NbVO4 (P2/c)
functional: r²SCAN+U
magnetic moment per atom: 0.00 μB/atom

Nb6ZnSn (Cmmm)
functional: DFT (r2SCAN)
unscreened free-carrier plasma energy ħω_p: 3.79 eV
lowest of the three principal unscreened plasma energies: 3.26 eV
lowest plasmon energy ħω_pl: 19.24 eV
−ε′/ε″ (633 nm): 0.01
αs (opaque sample): 38 %
T_vis of a 10 nm film: 16 %

GeMgO₁₂S₃ (R3c, no. 161)
functional: DFT (r2SCAN)
E_above_hull: 3 meV atom⁻¹
cohesive energy (E_coh): 4.52 eV per atom
crystal density: 2.95 g/cm³

Tl2Hg2UI6 (C2/m)
functional: r²SCAN+rVV10
calculated smallest direct band-gap energy Eg,dir: 0.84 eV
calculated electronic band gap Eg with SOC included: 0.77 eV

GaPd₂ (Pnma, no. 62)
functional: DFT (PBEsol)
V/N: 14.3 Å^3/atom
lab value: volume 14.54 Å³/atom (diffraction)

Ag2SO3 (P21/c)
functional: DFT (r2SCAN)
second-order elastic constant C44: 18.1 GPa
second-order elastic constant C55: 11.2 GPa
second-order elastic constant C66: 14.5 GPa
second-order elastic constant C15: -7.6 GPa
second-order elastic constant C25: -3.6 GPa
second-order elastic constant C35: 0.2 GPa

Hf₆Sb₂V (P6̄2m, no. 189), at p = 1.5 GPa
functional: LAK
D(E) averaged from about 0.2 eV below to about 0.2 eV above EF: 0.695 states/eV per atom

Y2FeIr3 (R-3m)
functional: DFT (r2SCAN)
E_form: -0.77 eV per atom